First-principles data

Task: estimate the r2SCAN meta-GGA result for tetragonal Fe5Hf2GeB2 (space group P4/mbm).
Answer: (ρλ)_max (worst transport axis) 41.6 ×10⁻¹⁶ Ω m² and spin polarisation of the current 25 %

Q: What does r²SCAN+rVV10 give for trigonal Mg2SrAs2 (space group P-3m1)?
A: The electron effective mass in the ab plane is 0.28 m_0 and the m_e* along c is 1.9 m_0.

Q: What does r²SCANh give for triclinic Nb8Ga7BiO32 (space group P1) (spin polarization neglected)?
A: The ΔH_f is -2.51 eV atom⁻¹.

Q: What does r2SCAN meta-GGA give for pyrochlore Bi2Sn2O7 (space group Fd-3m)?
A: The ΔE(VB1–VB2) is 0.00 eV.

Task: estimate the r²SCAN with HSE06 band edges result for a substitutional Al impurity at the Sn site in orthorhombic Sn7Ti3O20 (space group Cmmm) (2c lattice site at (0.5, 0, 0.5) in reduced coordinates) (remark: further charges may be stable).
Answer: zero-phonon line for electron capture in charge state 0 3.13 eV, reorganization energy for electron capture by the q = 0 defect 1.17 eV, mean phonon energy ħω for electron capture at q = 0 58 meV, S (Huang–Rhys, lower bound) for e⁻ capture at q = 0 20.2, classical CC-diagram barrier to nonradiative electron trapping by a defect of charge 0 0.82 eV and PL band maximum ħω_max for radiative capture of a CBM electron in charge state 0 1.96 eV

Q: What does PBEsol+DMFT give for tetragonal Al2Cu4NbTi (space group P4/mmm)?
A: The largest screened d-shell local moment in the paramagnetic phase is 0.459 Bohr magnetons, the maximum short-time (τ = 0) d-shell moment is 1.764 Bohr magnetons and the quasiparticle mass enhancement is 1.288.

Q: What does r2SCAN meta-GGA give for hexagonal Cd2Sc (space group P6/mmm)?
A: The ΔH_f is -0.28 eV atom⁻¹.

Q: What does r²SCAN + spin-orbit coupling give for monoclinic SnI2 (tin(II) iodide) (space group C2/m)?
A: The undoped electrical conductivity over relaxation time along the best-conducting direction at 900 K is 0.00024 ×10¹⁸ per Ω m s, the undoped conductivity-to-relaxation-time ratio in the second most conductive principal direction at 900 K is 0.00012 ×10¹⁸ per Ω m s and the undoped σ/τ along the least conducting axis at 900 K is 0.00011 ×10¹⁸ per Ω m s.

Q: What does r²SCAN0 give for tetragonal ScCuBa2O4 (space group P4/mmm)?
A: The ε_∞ is 3.89, the minimum optical phonon frequency at q = 0 is 82 cm⁻¹ and the wavenumber of the highest vibrational mode at the Brillouin zone center with TO–LO splitting is 745 cm⁻¹.

Q: What does r2SCAN meta-GGA give for a neutral vacant Y site in tetragonal Cu2YSi2 (space group I4/mmm) (Y-rich)?
A: The unrelaxed E_form is 4.70 eV and the ΔM_tot is 0.0 Bohr magnetons.

Q: What does HSE06 hybrid DFT give for Cs2TeSe4 (space group C2/m)?
A: The calculated bandgap energy is 1.66 eV.

Task: estimate the r²SCAN+rVV10 result for the Fdd2 PdF4(010)/R-3c NdAlO3(10-11) interface.
Answer: shortest nearest-neighbour distance across the interface 1.72 Å

Task: estimate the MS-PBEl result for a neutral Pd-on-Mg antisite (site 1 of 3) in Mg2Pd3Sb (space group P-3m1) (36-atom cell, from the pure elements) (remark: doubtful: it includes the strain energy of another functional's geometry).
Answer: formation energy E_f 0.99 eV

Q: What does r2SCAN meta-GGA give for the (110) surface of Ti6Ir7Al16 (space group Fm-3m) (ending in Ti2Al2 over 2 Al)?
A: The work function φ is 4.60 eV.

Task: estimate the HSE06+D3 result for Li4SrP2 (space group R-3m).
Answer: V/N 16.3 A^3/atom

Q: What does r²SCAN + spin-orbit coupling give for electrons in Cd2SnO4 (space group Pbam)?
A: The maximum power factor per unit relaxation time (PF/τ) at 300 K is 1.7 ×10¹⁰ W/(m K² s), the maximum power factor per unit relaxation time (PF/τ) at 600 K is 4.8 ×10¹⁰ W/(m K² s) and the maximum power factor per unit relaxation time (PF/τ) at 900 K is 8.6 ×10¹⁰ W/(m K² s).

Q: What does r2SCAN meta-GGA give for a neutral vacant Sn site in monoclinic SnPt3Pd6 (space group P21/m) (Sn-rich)?
A: The unrelaxed E_form is 2.62 eV and the ΔM_tot is 0.0 Bohr magnetons.

Q: What does r²SCAN+rVV10 give for monoclinic HfSnSSe3 (space group Pm)?
A: The arithmetic mean of the Voigt and Reuss shear moduli is 18.60 GPa, the aggregate Young's modulus Y (VRH) is 46.80 GPa and the polycrystalline Poisson's ratio ν (Hill average) is 0.258.

Task: estimate the r2SCAN meta-GGA result for monoclinic RuSc2Ge2 (space group C2/m).
Answer: ε_1 at 633 nm 5.8 and imaginary part of the dielectric function at 633 nm 17

Q: What does r²SCAN+rVV10 give for Na2NdAcTe4 (space group P2/m)?
A: The d_NN(Nd–Te) is 3.19 Å, the d_NN(Na–Te) is 3.22 Å and the d_NN(Ac–Te) is 3.30 Å.

Q: What does PBEsol+SOC give for CoGaGe (space group F-43m)?
A: The N(E) within ~0.2 eV of E_F is 0.652 states/eV per atom and the Fermi-surface average of v_F is 5.819 10⁵ m/s.

Q: What does r2SCAN meta-GGA give for BiAl2SbO8 (space group Cmmm)?
A: The calculated E_g^dir (with SOC) is 1.15 eV.

Q: What does GW (G₀W₀@PBEsol) give for monoclinic ZnMgSr4Sb4 (space group Cm) ((001) in-plane biaxial strain of +1.5%, no out-of-plane cell relaxation)?
A: The calculated bandgap energy is 1.18 eV.

Task: estimate the r²SCAN+rVV10 result for orthorhombic HgCeRbTe3 (space group Cmcm).
Answer: electron occupation of the 4p subshell per rubidium atom 6.0, occupied Rb 4p band centre relative to the VBM -11.64 eV, electron occupation of the 5d subshell per cerium atom 1.9, electron occupation of the 4f subshell per cerium atom 1.3, occupied Ce 4f band centre relative to the VBM -0.15 eV and electron occupation of the 5d subshell per mercury atom 9.9

Task: estimate the r2SCAN meta-GGA result for cubic Fe11Si5 (space group Pm-3m).
Answer: average Bader volume per Fe atom 10.4 Å^3 and average Bader volume per Si atom 11.0 Å^3

Task: estimate the r2SCAN meta-GGA result for Fe2P-type Pd2Ge.
Answer: combined compliance S11 + S12 (0 K) 10.1 1/TPa, elastic compliance S13 at 0 K -9.10 1/TPa and elastic compliance S33 at 0 K 22.3 1/TPa

Q: What does PBEsol+DMFT give for cubic Ni2MgSb (space group Fm-3m)?
A: The largest screened d-shell local moment in the paramagnetic phase is 0.044 Bohr magnetons, the maximum short-time (τ = 0) d-shell moment is 0.865 Bohr magnetons and the quasiparticle mass enhancement is 1.209.

Task: estimate the r2SCAN meta-GGA result for orthorhombic In3Mg3Y2 (space group Pmmm).
Answer: B_0 55 GPa

Task: estimate the r2SCAN meta-GGA result for Cu with In in solid solution (650 K).
Answer: grain-boundary segregation free energy ΔG_seg -0.561 eV, segregation energy at the most favourable site -0.925 eV and solute relaxation volume 9.81 Å^3

Q: What does r2SCAN meta-GGA give for cubic Zn8TeSe7 (space group F-43m)?
A: The d_NN(Zn–Se) is 2.45 Å and the d_NN(Zn–Te) is 2.58 Å.

Q: What does HSE06 hybrid DFT give for orthorhombic Mo3ThCs2O12 (space group Pnnm)?
A: The calculated direct band gap is 5.08 eV, the calculated band-gap energy (incl. SOC) is 5.03 eV and the calculated E_g^dir (with SOC) is 5.05 eV.

Task: estimate the an estimate of Ce³⁺'s light (r²SCAN+U ΔSCF and a learned potential's force constants, scaled to measurement) result for Lu3Ga5O12 garnet.
Answer: estimated photon energy of 5d → 4f emission from trivalent cerium 2.83 eV